Calculated properties

Q: What does SevenNet-l3i5 (machine-learned potential) give for Fe9Al8In4 [P1]?
A: The volume is 15 Å³/atom.

Q: What does GGA-PBEsol give for CaFe2B2 [I4/mmm]?
A: The volume is 13 Å³/atom.

Task: estimate the r2SCAN+rVV10 result for La4Ge2AsCl [I4/mmm].
Answer: volume 29 Å³/atom

Task: estimate the r2SCAN+rVV10 result for Sr3Pt [Cmcm].
Answer: volume 37 Å³/atom

Q: What does r2SCAN+D4 give for orthorhombic Cs2SO4?
A: The volume is 20 Å³/atom.
Experimentally, it has a volume of 20.13 Å³/atom (diffraction).

Q: What does MACE-MPA-0 (machine-learned potential) give for AgCu2GaTe4 [I-42m] (-1% biaxial strain in the (001) plane)?
A: The volume is 28 Å³/atom.

Task: estimate the GGA-PBEsol result for Pd4Se [P-421c].
Answer: volume 15 Å³/atom

Q: What does GGA-PBEsol give for Nb2Pt [I4/mcm] (P = 3 GPa)?
A: The volume is 17 Å³/atom.

Task: estimate the r2SCAN+U result for SrFe2SiO5 [P63].
Answer: volume 13 Å³/atom

Task: estimate the r²SCAN result for Ir3O7 [P-1].
Answer: volume 11 Å³/atom

Q: What does HSE give for Fe2CoAlC [P4/mmm] (remark: doubtful)?
A: The volume is 11 Å³/atom.

Q: What does r²SCAN give for Ca2P6O17 [P21]?
A: The volume is 15 Å³/atom.

Task: estimate the PET-OMat-S+D3(BJ) (machine-learned potential) result for AlTe [R-3m].
Answer: volume 31 Å³/atom

Task: estimate the r²SCAN result for Nb4Fe7Ge [P-3m1].
Answer: volume 14 Å³/atom

Q: What does HSE06+D3 give for BiInSe3 [R3m]?
A: The volume is 26 Å³/atom.

Q: What does r²SCAN give for Rh6AuGa5 [Cmmm]?
A: The volume is 14 Å³/atom.